Formula  Symmetry  Case  Method  Remark  Result  observed
Sr₂MnGe₂O₇(100) slab  P4̄2₁m, tetragonal  terminated by O over Sr  r2SCAN+U  -  average surface stress (fxx + fyy)/2 (positive in tension) 0.8 N/m  -
A-site-ordered perovskite YMn₃Al₄O₁₂  -  -  r2SCAN+U and HSE06  -  wavenumber of the most intense infrared band 563 cm⁻¹; intensity of the strongest IR band 5235 km/mol; ΣI_IR 17629 km/mol; highest polar LO phonon frequency 788 cm⁻¹  -
La4SnBiTe2  P2/m  -  r2SCAN+rVV10  -  DOS at EF with SOC 0.31 per eV per atom  -
Al2GeO5  Cmcm  -  r2SCAN  -  44 component of the elastic stiffness tensor in Voigt notation 83.1 GPa; 55 component of the elastic stiffness tensor in Voigt notation 159 GPa; 66 component of the elastic stiffness tensor in Voigt notation 92.3 GPa  -
MnAl intermetallic  Pm3̄m, cubic  -1.6% biaxial strain in the (110) plane  HSE06  -  frequency of the lowest Γ-point optical mode (negative values denote imaginary frequencies) 277.5 cm⁻¹  -
potassium bismuth tin bromide (KBiSnBr₆)  P4₂nm, tetragonal  -  r2SCAN+rVV10  -  mean atoms-in-molecules (AIM) charge on K 0.84 e; mean atoms-in-molecules (AIM) charge on Bi 1.54 e; mean atoms-in-molecules (AIM) charge on Sn 1.24 e; mean atoms-in-molecules (AIM) charge on Br -0.60 e  -
C15b LaMgNi₄(110) slab  -  no spin  r2SCAN+rVV10  -  surface energy per unit area 1.71 J m-2  -
scandium manganese silicide (Sc₂Mn₃Si)  P6₃/mmc, hexagonal  -  r2SCAN  -  Fermi-level DOS projected onto Sc 3d orbitals (per eV per Sc atom) 0.76; Fermi-level DOS projected onto Mn 3d orbitals (per eV per Mn atom) 0.61; Fermi-level DOS projected onto Si 3p orbitals (per eV per Si atom) 0.13  -
Sc11Nb3O24  P1  Nb vacancy, site 1a at 0.39 0.68 0.84  r2SCAN with HSE06 band edges  -  number of unpaired electrons in the +3 charge state 2; number of unpaired electrons in the +1 charge state 0.00; number of unpaired electrons in the 0 charge state 1; number of unpaired electrons in the -1 charge state 0.00; number of unpaired electrons in the -5 charge state 0.00  -
scandium aluminum oxide (Sc₃AlO₆)  R3, rhombohedral  at 9 GPa  mBJ  doubtful  hole effective mass (harmonic mean over directions) 1.732 m0  -
yttrium zirconium nitride (YZr₃N₄)  Pm3̄m, cubic  -  PBEsol  -  shear modulus G 162 GPa; Young's modulus (Y) 398 GPa  -
lanthanum gallium telluride (La₅GaTe₈)  I4̄, tetragonal  holes in the valence band  HSE06 + SOC  -  thermopower at 300 K for a doping level of 1e+18 cm⁻³ 568 μV/K; thermopower at 300 K for a doping level of 1e+19 cm⁻³ 370 μV/K; thermopower at 300 K for a doping level of 1e+20 cm⁻³ 178 μV/K; thermopower at 300 K for a doping level of 1e+21 cm⁻³ 40 μV/K  -
As₂TeSe₆  C2/m, monoclinic  at 300 K  r2SCAN+rVV10  metallic, and in good metals electrons carry most of the heat; the lattice part leaves out scattering by electrons, so may be too high  grain-interior phonon thermal conductivity parallel to a at 100 nm grain size 1.3 W/m-K; phonon thermal conductivity in the b direction inside one 100 nm grain 2.8 W/m-K; phonon thermal conductivity in the c direction inside one 100 nm grain 1.1 W/m-K  -
UAs  Pm-3m  -  r2SCAN  -  formation energy from the elements -0.96 eV/atom  UAs (Fm-3m): formation enthalpy = -234.3 kJ/mol (298.15 K, National Bureau of Standards selected thermochemical value)
calcium iron oxide (CaFe₃O₅)  Cmcm, orthorhombic  at 600 K  r2SCAN+U  -  percentage ratio of third-order to harmonic forces under classical thermal sampling 23; four-phonon percentage of the total scattering rate of heat-carrying phonons 15; coherence contribution to lattice thermal conductivity in percent 26  -
tungsten ruthenium boride (W₂RuB₂)  Immm, orthorhombic  Mössbauer hyperfine parameters of 99Ru  r2SCAN  -  isomer shift (IS) at the Ru site relative to Ru metal -0.10 mm/s; electric quadrupole interaction parameter eQV_zz for ruthenium 0.45 mm/s; Vzz(Ru) 5.76 ×10²¹ V/m²; Ru quadrupolar asymmetry parameter ηQ 0.22  -